First-principles data

EuPd2Sn2 (P4/nmm) by r²SCAN => cell volume per atom 22.7 Å³/atom
InAgNi<sub>2</sub> (#225) by PET-OMat-S (machine-learned potential) => cell volume per atom 14.7 Å³/atom
BiLuO<sub>3</sub> (#148) by r²SCAN => cell volume per atom 17.0 Å³/atom
Zn<sub>4</sub>Li<sub>4</sub>P<sub>3</sub>N (#215) by PET-OMAD-S (machine-learned potential) => cell volume per atom 13.9 Å³/atom
CdPdCa (#62) by r²SCAN => cell volume per atom 22.3 Å³/atom
Au<sub>3</sub>CsSe<sub>2</sub> (#164) by GGA-PBEsol => cell volume per atom 29.6 Å³/atom; vs measured: volume = 29.64 Å³/atom (diffraction)
spinel magnesium scandium selenide by r²SCAN => cell volume per atom 24.9 Å³/atom
Mo4Se3S5 (Cm), -3.6% biaxial strain in the (100) plane by PET-OMat-S+D3(BJ) (machine-learned potential) => cell volume per atom 17.3 Å³/atom
ZnCd (#227) by DFT-LDA => cell volume per atom 17.3 Å³/atom
AlIr<sub>3</sub>Sc<sub>2</sub> (#164) by r²SCAN => cell volume per atom 15.5 Å³/atom
fluorite-type cobalt disilicide, +0.75% uniaxial strain along [001] by GFN1-xTB (tight binding) => cell volume per atom 13.7 Å³/atom; vs measured: unstrained CoSi2 (Fm-3m): volume = 12.87 Å³/atom (diffraction)
AuCu3-type Pd<sub>3</sub>Mg by rev-vdW-DF2 => cell volume per atom 15.5 Å³/atom
MgH<sub>2</sub>F<sub>10</sub>B<sub>2</sub> (#14) by r2SCAN+rVV10 => cell volume per atom 10.3 Å³/atom
Bi<sub>2</sub>LuO<sub>4</sub>I (#123) by r²SCAN => cell volume per atom 18.2 Å³/atom; vs measured: volume = 17.89 Å³/atom (diffraction)
1T-LiTiSe2 (P-3m1) by r²SCAN => cell volume per atom 18.4 Å³/atom
C40 vanadium disilicide (#180) by r²SCAN => cell volume per atom 12.5 Å³/atom; vs measured: volume = 12.82 Å³/atom (diffraction)